| Formula | Symmetry | System | Theory | Remark | Result | lab value |
|---|---|---|---|---|---|---|
| monoclinic CaPbBr₄ | P2/m | - | r2SCAN+rVV10 | - | calculated Eg (monolayer) 3.80 eV; calculated monolayer direct band gap 4.08 eV; calculated monolayer bandgap with SOC 3.21 eV | - |
| Gd3Y5O12 | P1 | - | DFT-r2SCAN | - | dNN(Y–O) 2.25 Å; dNN(Gd–O) 2.28 Å | - |
| tetragonal Sc₅BS₄ | I4/m | - | DFT-r2SCAN | - | mean atomic volume 17.3 A^3/atom | - |
| amorphous Si15Ge5Se80 | - | - | r2SCAN+rVV10 | a learned potential made the glass; its conductivities tend to be high | Cahill-Pohl minimum thermal conductivity at room temperature 0.23 W/(m K); Cahill–Pohl κ_min(T → ∞) 0.24 W/(m K); longitudinal acoustic velocity 2.04 km/s; transverse acoustic velocity 1.09 km/s | - |
| Pb2Sn2Se3Te | P4mm | - | DFT-r2SCAN | - | a-axis length 4.387 Å; c-axis length 12.60 Å; density ρ 6.961 g cm⁻³; mean nearest-neighbor separation 2.921 Å | - |
| BaVS3 | Cc | - | DFT-r2SCAN | without LO-TO splitting | maximum zone-center phonon frequency (no LO-TO splitting) 474 cm⁻¹ | BaVS3 (P63/mmc): highest zone-centre phonon = 366 cm⁻¹ (single crystal, Raman scattering at room temperature) |
| tetragonal BaAuSb | I4₁md | - | r2SCAN+rVV10 | - | real relative permittivity (n² − k²) at 633 nm 3.3; imaginary relative permittivity (2nk) at 633 nm 24 | - |
| Si₂N₂O | - | B diffusing interstitially, orthorhombic, 3+ charge state | DFT-r2SCAN | this method missed its lab check | [0 0 1] migration barrier 1.48 eV | - |